A-type Ce₂O₃ | vdW-DF2 | spin moment of Ce: 0.90 μB
Ce₃Ga₃Ge₂O₁₀S₃ [P6̄2c] | vdW-DF2 | spin moment of Ce: 0.93 μB
CeS [Fm3̄m] | revPBE | spin moment of Ce: 0.62 μB; vs measured: ordered moment 0.57 μB (for Ce, at a low temperature)